Calculated properties

Compound & Space group & Case & lab value & Functional & Volume [Å³/atom] \\
\hline
tetragonal ordered Ge0.125Si0.875 & P-4m2 & - & - & GFN1-xTB (tight binding) & 22.2 \\
tetragonal GeS2 & I-42d & at 6 GPa & GeS2 (I-42d) at ambient pressure: volume = 22.88 Å³/atom (diffraction) & BEEF-vdW & 20.6 \\
V4MnRu3 & P4/mmm & - & - & DFT-r2SCAN & 13.3 \\
InGaSe (In fraction 0.375) & P63/mmc & random solid solution & - & r²SCAN+rVV10 & 26.5 \\
monoclinic ordered Mg0.8Hg0.2O & C2/m & - & - & SevenNet-0 (machine-learned potential) & 10.8 \\
rhombohedral Na2CeBr6 & R-3 & - & - & r²SCAN+rVV10 & 31.7 \\
Sb3Ga3N5As & P3m1 & at 3 GPa & - & r²SCAN+D3(BJ) & 16.3 \\
TiW2MoSi8 & Cmmm & - & - & optB86b-vdW & 13.7 \\
hexagonal ScAl2CON & P63mc & - & - & DFT-r2SCAN & 11.2 \\
orthorhombic Lu2CoRuGa2 & Pmc21 & - & - & DFT-r2SCAN & 17.6 \\
Cs4TlICl4 & I4/m & - & - & DFT-PBEsol & 41.5 \\
triclinic Zn4Si3GeN8 & P1 & at 1.5 GPa & - & PET-MAD-S 1.6 (machine-learned potential) & 10.5 \\
NaSrPO4 & P61 & - & - & DFT-r2SCAN & 13.9 \\
Sr2Ca2Cd2P2BiSb & Cm & - & - & CAM-B3LYP+SOC & 29.3 \\
orthorhombic Al2SiTe & Pna21 & - & - & r²SCAN+rVV10 & 26.2 \\
cubic ordered In0.875Al0.125Sb & F-43m & - & - & r²SCAN+rVV10 & 33.9 \\
tetragonal Ni2InSn3 & P-4m2 & - & - & DFT-r2SCAN & 19.8 \\
monoclinic C18H10Cl2O2S2 & P21/c & - & volume = 11.04 Å³/atom (130 K, diffraction) & rVV10 & 10.9 \\
orthorhombic Ce2CuSbS5 & Ima2 & - & volume = 21.00 Å³/atom (200 K, diffraction) & DFT-r2SCAN & 21.2 \\
rhombohedral BaSb2B2O7 & R32 & - & - & DFT-r2SCAN & 13.8 \\
NiSn4 & I4/mmm & -2.4% biaxial strain in the (001) plane & - & DFT-r2SCAN & 22.8 \\
triclinic Mg6Cr2RhV9O24 & P-1 & - & - & r²SCAN+U & 10.7 \\
tetragonal CeRhIrGe2 & P4/nmm & - & - & DFT-r2SCAN & 18.3 \\
La2MnO2Se2 & Cmc21 & - & - & DFT-r2SCAN & 20.8 \\